When Na$_{2}$S$_{3}$ in No. 5 is calculated with r²SCAN+rVV10, the calculated min. direct gap is 1.43 eV.
When Rb5OIBr2 in Immm, #71 is calculated with HSE06 hybrid DFT, the calculated min. direct gap is 2.06 eV, the calculated band gap with SOC is 2.06 eV and the calculated lowest direct bandgap including spin-orbit interaction is 2.06 eV.
When Rb$_{2}$CrS$_{2}$ in No. 71 is calculated with HSE06 hybrid DFT, the calculated min. direct gap is 2.76 eV.
When Ca2CdSb2 in Pm is calculated with HSE06 hybrid DFT, the calculated min. direct gap is 0.49 eV.
We ran HSE06 hybrid DFT on HfTiTa$_{4}$O$_{8}$N$_{4}$ in No. 4 and found that its calculated min. direct gap is 3.31 eV, its calculated band gap with SOC is 3.21 eV, its crystallographic density D$_{x}$ is 9.88 g/cm³ and its signed distance to the hull of all other phases (positive above) is 23 meV per atom.
When NaAlO$_{2}$ in No. 194 is calculated with r2SCAN meta-GGA, the calculated min. direct gap is 5.74 eV.
We ran HSE06 hybrid DFT on AgHgGaBr$_{4}$ in No. 82 and found that its calculated min. direct gap is 2.87 eV, its calculated band gap with SOC is 2.31 eV and its calculated lowest direct bandgap including spin-orbit interaction is 2.81 eV.
We ran HSE06 hybrid DFT on CsSn2VBr8 in P-1 and found that its calculated min. direct gap is 2.02 eV and its calculated band gap with SOC is 1.84 eV.
We ran HSE06 hybrid DFT on Cd4 S2 Se1 Te1 in I-42m and found that its calculated min. direct gap is 1.59 eV and its calculated band gap with SOC is 1.43 eV.
We ran HSE06 hybrid DFT on SrPdF$_{4}$ in No. 70 and found that its calculated min. direct gap is 3.47 eV and its calculated band gap with SOC is 3.31 eV.
When Mg$_{3}$ZnO$_{4}$ in No. 65 is calculated with r2SCAN meta-GGA, the calculated min. direct gap is 4.24 eV.
When C$_{20}$H$_{14}$CdO$_{10}$ in No. 2 is calculated with HSE06 hybrid DFT, the calculated min. direct gap is 3.57 eV and the calculated band gap with SOC is 3.53 eV.
We ran HSE06 hybrid DFT on RbMoF$_{4}$ in No. 14 and found that its calculated min. direct gap is 3.71 eV.
We ran HSE06 hybrid DFT on NaNiAsO$_{4}$ in No. 148 and found that its calculated min. direct gap is 4.75 eV.
We ran r²SCANh on LiNi$_{2}$O$_{4}$ in No. 74 and found that its calculated min. direct gap is 1.79 eV, its crystallographic density D$_{x}$ is 4.92 g/cm³ and its signed distance to the hull of all other phases (positive above) is -13 meV per atom.
When Mn$_{4}$(PO$_{4}$)$_{3}$ in No. 9 is calculated with HSE06 hybrid DFT, the calculated min. direct gap is 1.81 eV.
We ran HSE06+D3 on Si$_{4}$BiAsH$_{4}$ in No. 160 and found that its calculated min. direct gap is 1.92 eV, its calculated band gap with SOC is 1.29 eV, its crystallographic density D$_{x}$ is 3.66 g/cm³ and its signed distance to the hull of all other phases (positive above) is 126 meV per atom.
When SiO2 in Fd-3m is calculated with r2SCAN meta-GGA, the calculated min. direct gap is 6.05 eV. When SiO2 (P42/mnm) is measured, the optical gap is 8.75 eV (single crystal, 290 K, optical absorption threshold).
When Rb$_{5}$H$_{4}$Cl in No. 71 is calculated with HSE06 hybrid DFT, the calculated min. direct gap is 4.24 eV and the calculated band gap with SOC is 4.19 eV.
We ran HSE06 hybrid DFT on LaAg$_{2}$BiO$_{2}$Se$_{2}$ in No. 99 and found that its calculated min. direct gap is 1.28 eV, its calculated band gap with SOC is 0.92 eV and its calculated lowest direct bandgap including spin-orbit interaction is 0.99 eV.
We ran HSE06 hybrid DFT on Ca4AsNSe in I4mm, #107 and found that its calculated min. direct gap is 2.10 eV and its calculated band gap with SOC is 1.76 eV.
We ran HSE06 hybrid DFT on CsGa3Te8Cl12 in P1 and found that its calculated min. direct gap is 1.25 eV and its calculated band gap with SOC is 1.23 eV.
When Zr2I3Cl3 in Amm2 is calculated with HSE06 hybrid DFT, the calculated min. direct gap is 0.92 eV, the calculated band gap with SOC is 0.80 eV and the calculated lowest direct bandgap including spin-orbit interaction is 0.91 eV.
When BaZrN$_{2}$ in No. 129 is calculated with HSE06 hybrid DFT, the calculated min. direct gap is 2.10 eV, the crystallographic density D$_{x}$ is 5.88 g/cm³ and the signed distance to the hull of all other phases (positive above) is -135 meV per atom. Experimentally, it has a smallest direct gap of 1.99 eV (298 K, diffuse reflectance).
When SrThTa$_{2}$O$_{8}$ in No. 5 is calculated with HSE06 hybrid DFT, the calculated min. direct gap is 5.94 eV.
When C10H11N3O3 in Cc is calculated with HSE06 hybrid DFT, the calculated min. direct gap is 3.22 eV and the calculated band gap with SOC is 3.22 eV.
We ran HSE06 hybrid DFT on Sb4Te3Se3 in Cm and found that its calculated min. direct gap is 0.31 eV and its calculated band gap with SOC is 0.00 eV. Experimentally, Sb2Se1.5Te1.5 (alloy) has an optical gap of 0.09 eV (optical properties).
We ran HSE06 hybrid DFT on Li$_{6}$BeO$_{4}$ in No. 15 and found that its calculated min. direct gap is 7.29 eV.
When Cs$_{2}$LiCeI$_{6}$ in No. 225 is calculated with HSE06 hybrid DFT, the calculated min. direct gap is 4.04 eV.
When TlCrS$_{2}$ in No. 160 is calculated with HSE06 hybrid DFT, the calculated min. direct gap is 2.00 eV.
When RbLiSr2Br6 in R3 is calculated with r²SCAN+rVV10, the calculated min. direct gap is 5.11 eV.
We ran HSE06 hybrid DFT on green phase BaGd$_{2}$CuO$_{5}$ and found that its calculated min. direct gap is 3.74 eV.